Formula  Space group  experiment  Theory  Result
ScS  #194  ScS (Fm-3m): density 3.66 g/cm³ (x-ray)  r²SCAN  shear modulus G 64.9 GPa; Young's modulus 162 GPa; Poisson coefficient 0.25; density ρ 3.60 g/cm3; bulk modulus −V(∂P/∂V) 107 GPa; A^U 0.38
CaAg2GeSe4  #23  -  r²SCAN+rVV10  shear modulus G 11.0 GPa; Young's modulus 30.3 GPa; Poisson coefficient 0.38; density ρ 5.49 g/cm3; bulk modulus −V(∂P/∂V) 37.5 GPa; A^U 1.3
CuPdO2  #47  -  r²SCAN  shear modulus G 29 GPa; Young's modulus 82 GPa
Sc7Au2Se2  Imm2  -  r²SCAN  shear modulus G 40 GPa; Young's modulus 104 GPa
Cu6InGe  #187  -  r²SCAN  shear modulus G 46.7 GPa; Young's modulus 125 GPa; Poisson coefficient 0.34; density ρ 8.98 g/cm3; bulk modulus −V(∂P/∂V) 132 GPa; A^U 0.11
Ge2Ta2O9  R-3c  -  r²SCAN  shear modulus G 123 GPa; Young's modulus 304 GPa
CuInSe2  P-4m2  CuInSe2 (I-42d): shear modulus 21.81 GPa (polycrystal, 295 K, from pulse-echo speeds of sound), Poisson's ratio 0.35 (polycrystal, 295 K, from pulse-echo speeds of sound); CuInSe2 (chalcopyrite, I-42d): Young's modulus 68.8 GPa (ultrasound), density 5.77 g/cm³, bulk modulus 48 GPa  r²SCAN+rVV10  shear modulus G 22.8 GPa; Young's modulus 61.3 GPa; Poisson coefficient 0.34; density ρ 5.77 g/cm3; bulk modulus −V(∂P/∂V) 65.1 GPa; A^U 0.99
Ca2TcC2  #62  -  GGA-PBEsol  shear modulus G 38 GPa; Young's modulus 94 GPa
Ca2GaSbO6  #14  -  r²SCAN  shear modulus G 90.5 GPa; Young's modulus 231 GPa; Poisson coefficient 0.28; density ρ 5.33 g/cm3; bulk modulus −V(∂P/∂V) 175 GPa; A^U 0.14
Fe3S2Cl5  #44  -  r²SCAN+U+rVV10  shear modulus G 10 GPa; Young's modulus 27 GPa
Y3CuSnS7  P63  density 4.468 g/cm³ (hexagonal, X-ray density)  r²SCAN  shear modulus G 30.6 GPa; Young's modulus 79.2 GPa; Poisson coefficient 0.29; density ρ 4.35 g/cm3; bulk modulus −V(∂P/∂V) 63.2 GPa; A^U 0.29
La3RhAg  #63  -  r²SCAN  shear modulus G 11.0 GPa; Young's modulus 30.5 GPa; Poisson coefficient 0.38; density ρ 7.12 g/cm3; bulk modulus −V(∂P/∂V) 40.4 GPa; A^U 1.4
CdMoN2  P63mc  -  r²SCAN+rVV10  shear modulus G 90 GPa; Young's modulus 237 GPa
AgCd2AlS4  I-42m  -  r²SCAN+rVV10  shear modulus G 18 GPa; Young's modulus 49 GPa
Sr2RhGa3  #194  -  r²SCAN  shear modulus G 38.6 GPa; Young's modulus 94.8 GPa; Poisson coefficient 0.23; density ρ 6.31 g/cm3; bulk modulus −V(∂P/∂V) 54.5 GPa; A^U 0.42
RuZn2H6  R-3  -  r²SCAN  shear modulus G 18 GPa; Young's modulus 45 GPa